FePd4Cu3 (P4/mmm) by r2SCAN → energy above hull 0.0 meV/atom, cohesive energy 4.26 eV/atom, states at Fermi level 0.27 per eV per atom, unenhanced Sommerfeld coefficient 5.04 mJ/(mol K²), density 10.44 g/cm³
Ca3Al2Sn4 (No. 12) by r2SCAN → energy above hull 40 meV/atom, cohesive energy 3.42 eV/atom, states at Fermi level 0.13 per eV per atom, unenhanced Sommerfeld coefficient 2.88 mJ/(mol K²), density 4.43 g/cm³, formation energy with spin-orbit coupling -0.479 eV/atom
distrontium rhodate (No. 139) by PBEsol+DMFT at 600 K, paramagnetic → mass enhancement by DMFT 1.53, electronic heat capacity coefficient γ by DMFT, per formula unit 18.1 mJ/(mol K²), instantaneous local moment by DMFT 1.374 μB, lasting local moment by DMFT 0.42 μB, paramagnet's gap by DMFT 0.0 eV [measured: Sr2RhO4 (I41/acd): Sommerfeld coefficient = 17.71 mJ/(mol K²) (from 1.5 to 7 K, from the heat capacity, on a single crystal)]
ScNiP (P21/m) by r2SCAN → energy above hull 10 meV/atom, cohesive energy 5.29 eV/atom, states at Fermi level 0.18 per eV per atom, unenhanced Sommerfeld coefficient 1.29 mJ/(mol K²), density 5.40 g/cm³
WRh2Co, (100) film, about 8 Å thick ({0001} on the underlying hexagonal axes) by PBEsol+DMFT → electronic heat capacity coefficient γ 19.028 mJ/(mol K²)
Hf4AlGeN2 (No. 187) by r2SCAN → energy above hull 114 meV/atom, cohesive energy 6.49 eV/atom, states at Fermi level 0.33 per eV per atom, unenhanced Sommerfeld coefficient 6.24 mJ/(mol K²), density 11.36 g/cm³, formation energy with spin-orbit coupling -1.178 eV/atom
SrAg2SnS4 (No. 23) by r2SCAN → isochoric heat capacity (50 K) 84.0 J/(mol K), isochoric heat capacity (100 K) 133.6 J/(mol K), isochoric heat capacity (200 K) 174.4 J/(mol K), isochoric heat capacity (298 K) 186.4 J/(mol K), isochoric heat capacity (600 K) 196.0 J/(mol K), isochoric heat capacity (1000 K) 198.4 J/(mol K)
Ba2Pt2Al (C2/c) by r2SCAN → energy above hull 51 meV/atom, cohesive energy 4.66 eV/atom, states at Fermi level 0.25 per eV per atom, unenhanced Sommerfeld coefficient 2.90 mJ/(mol K²), density 8.77 g/cm³, formation energy with spin-orbit coupling -0.827 eV/atom
AgAl (No. 59) by r2SCAN → energy above hull 0.0 meV/atom, cohesive energy 3.27 eV/atom, states at Fermi level 0.21 per eV per atom, unenhanced Sommerfeld coefficient 0.98 mJ/(mol K²), density 6.85 g/cm³
GeNb2O6 (Cc) by r2SCAN → vibrational entropy (50 K) 9.9 J/(mol K), vibrational entropy (100 K) 40.5 J/(mol K), vibrational entropy (200 K) 113.4 J/(mol K), vibrational entropy (298 K) 175.5 J/(mol K), vibrational entropy (600 K) 310.5 J/(mol K), vibrational entropy (1000 K) 419.4 J/(mol K)
RuIrO4 (No. 65), uniaxial strain ε = +1% along [010] by PBEsol+DMFT → electronic heat capacity coefficient γ 11.640 mJ/(mol K²)
Sc8MnAl2 (Immm) by r2SCAN → energy above hull 79 meV/atom, cohesive energy 4.03 eV/atom, states at Fermi level 0.77 per eV per atom, unenhanced Sommerfeld coefficient 19.9 mJ/(mol K²), density 3.25 g/cm³
Ru3Pd3Al5Sn (Cmm2), +1% biaxial strain in the (001) plane, other dimensions held by PBEsol+DMFT → electronic heat capacity coefficient γ 6.22 mJ/(mol K²)
Ni3Cu3Te (No. 12) by PET-OMat, harmonic, on a structure that the potential relaxed and DFT didn't → ratio of the lowest phonon gap's upper edge to its lower (1 if there is no gap) by a learned potential 1, zero-point energy by a learned potential 31.6 meV per atom, vibrational entropy at 298 K by a learned potential 227.5 J/(mol K)
MgZrIrCo (F-43m) by PBEsol+DMFT → electronic heat capacity coefficient γ 3.420 mJ/(mol K²)
V6MnGa (No. 200) by r2SCAN → energy above hull 27 meV/atom, cohesive energy 4.43 eV/atom, states at Fermi level 0.55 per eV per atom, unenhanced Sommerfeld coefficient 10.32 mJ/(mol K²), density 6.78 g/cm³